With r²SCAN, we obtain for Y6RuRh5 (Cmmm, no. 65) a nearest neighbours (Y–Ru) of 2.94 Å and a nearest neighbours (Y–Rh) of 2.95 Å.
With r²SCAN, we obtain for La2CuZn (P4/mmm, no. 123) a reflectance (450 nm) of 55 %, a reflectance (550 nm) of 58 %, a reflectance (633 nm) of 56 % and a reflectance (650 nm) of 57 %.
With HSE06+BSE, we obtain for lithium hexafluorotitanate (P-31m, no. 162) a binding energy of the lowest direct exciton of 3.317 eV, an energy of the lowest bright exciton of 4.490 eV and a refractive index at 589 nm with excitons of 1.666.
Calculations on CuAu-ordered GaAlAs2 (P-4m2) with r²SCAN yield a Frohlich binding (hole) of 9 meV and a Frohlich binding (electron) of 5 meV.
Calculations on CeRuGeH2 (Cmcm, no. 63) with HSE yield a sizes of the largest moments within atomic spheres (Ce) of 0.91 μB.
With r²SCAN+rVV10, we obtain for Sr2P2Se6 (P21/c, no. 14) (at 600 kelvin) a median free path (heat carriers) of 14 nm, a median speed (heat carriers) of 1.8 km/s and a median lifetime (heat carriers) of 6.4 ps.
Calculations on C3H5F5O2S (P21/c) with r²SCAN+rVV10 yield an energy above hull of 250 meV/atom, a cohesive energy of 4.06 eV/atom and a density of 2.21 g/cm³.
Calculations on cubic double perovskite Sr2InSbO6 with r²SCAN yield a mean Bader charge (Sr) of 1.65 e, a mean Bader charge (In) of 2.05 e, a mean Bader charge (Sb) of 3.12 e and a mean Bader charge (O) of -1.41 e.
Calculations on a monoclinic MoO2 (010)/B6O (0001) stack with r²SCAN+rVV10 (remark: this method failed a lab check: work of separation) yield a work of separation of 4.19 J/m².
Calculations on CrOCl (Pmmn) with r²SCAN yield an isotropic shear modulus of 26.3 GPa, an isotropic Young's modulus of 63.7 GPa, an isotropic Poisson's ratio of 0.212, an elastic constant C11 of 182 GPa, an elastic constant C12 of 31.7 GPa and an elastic constant C13 of 6.8 GPa.
Calculations on the RuSb2 (010)/Ba2PdF6 (100) heterojunction with r²SCAN+rVV10 with HSE06 band edges yield a valence offset (film less substrate) of 2.25 eV and a conduction offset (film less substrate) of -1.26 eV.
Calculations on Heusler TiCo2Al (+1.2% biaxial strain parallel to (001)) with r²SCAN yield a net magnetic moment of 0.2 μB per atom. In the lab, unstrained TiCo2Al (Fm-3m) shows a saturation moment per atom of 0.1875 μB (5 K, SQUID magnetometry).
Calculations on Sb_{Ca} in CaAgSbTe3 (P21/m, no. 11) with r²SCAN+rVV10 with HSE06 band edges yield a zero phonon line (hole capture at charge 0) of 0.62 eV, a relaxation energy (hole capture at charge 0) of 0.19 eV, a mean phonon energy (hole capture at charge 0) of 10 meV, a lower bound on the Huang Rhys factor (hole capture at charge 0) of 18.1, a classical barrier to nonradiative capture (hole capture at charge 0) of 0.25 eV and an emission peak if radiative (hole capture at charge 0) of 0.43 eV.
Calculations on TiNb4Te2S6 (Cmce) with r²SCAN yield a formation energy of -1.2 eV per atom.
With r²SCAN with HSE06 band edges, we obtain for H_{i} in MgSn2O3 (Pnma, no. 62) a transition level above valence band (+1/-1) of 1.01 eV and a transition level below conduction band (+1/-1) of 0.62 eV.
Calculations on ZnCoFe4O8 (F-43m, no. 216) with r²SCAN+U and HSE06 yield an electronic permittivity of 4.90, an ionic permittivity of 10.4, a refractive index of 2.21, a birefringence of 0.000, a reflectance below the gap of 0.143 and an electronic polarisability of 20.4 Å³ per formula unit.
Calculations on La3Ga5TaO14 (P321, no. 150) with r²SCAN yield a formation energy of -2.7 eV per atom.
With r²SCAN+rVV10, we obtain for a V3Sb (100)/V3Sn (100) stack a work of separation of 4.95 J/m², a shortest distance across of 2.46 Å and a contact potential of -0.79 eV.
With r²SCAN, we obtain for yttrium sesquioxide (R-3c, no. 167) (at 300 kelvin) a cubic forces at classical thermal displacements percent of harmonic of 15, a four phonon percent of heat carrying phonons scattering of 3 and a tunnelling percent of conductivity of 2.
Calculations on half-Heusler MgPtSn with GGA-PBEsol yield a bulk modulus of 101 GPa.
Calculations on Sr2HgSbP (Cmc21) with r²SCAN+rVV10 shifted to the HSE06 gap yield a refractive index at 589 nm (along a) of 4.17, a refractive index at 589 nm (along b) of 3.59 and a refractive index at 589 nm (along c) of 3.94.
Calculations on Cr2FeAl (F-43m, no. 216) with r²SCAN yield an energy above hull of 177 meV/atom, a cohesive energy of 3.79 eV/atom and a density of 6.16 g/cm³.
Calculations on electrons in SrCaLaBiO6 (Pc) with r²SCAN with spin–orbit coupling yield a Seebeck coefficient at 600 K (doping 1e+18 per cm³) of -635 μV/K, a Seebeck coefficient at 600 K (doping 1e+19 per cm³) of -438 μV/K, a Seebeck coefficient at 600 K (doping 1e+20 per cm³) of -253 μV/K and a Seebeck coefficient at 600 K (doping 1e+21 per cm³) of -112 μV/K.
With r²SCAN, we obtain for Y2PdZn7 (P-4m2, no. 115) a unscreened plasma energy of free electrons of 5.56 eV, a least unscreened plasma energy over polarisations of 4.63 eV, a lowest plasmon of 13.00 eV, a plasmonic quality −ε1/ε2 at 633 nm of 1.5, a sunlight absorbed by an opaque piece of 28 % and a daylight through a 10 nm film of 47 %.